Formula  Space group  Case  Method  Remark  Mean atomic volume [Å³/atom]  experiment
CaCo₂Ru₄Sb₇Ta₃TiV₂  R3m  -  GGA-PBEsol  -  19.2  -
Co₂Cu₂In₂TiZr  P4̄m2  +0.8% biaxial strain parallel to (110)  PET-MAD-S 1.6 (machine-learned potential)  -  15.1  -
TaNi6Zn5  Cmmm  -  r²SCAN  -  12.0  -
Co₂Ir₁₂Ni  I4/m  +0.8% biaxial strain parallel to (001)  MACE-MPA-0 (machine-learned potential)  -  13.9  -
Al₂PtRu  P4/mmm  -  GGA-PBEsol  doubtful: it relaxed to a cell whose proportions differ from the given one's by over 8%  13.5  -
RbCrTiV2O8  Cm  -  r2SCAN+U  -  11.5  -
Ga₃La₂Mg₆  P6̄2m  -  r²SCAN  -  24.3  -
cubic Laves phase Pt₂Pu  -  -  SevenNet-0 (machine-learned potential)  -  18.7  volume 18.53 Å³/atom (diffraction)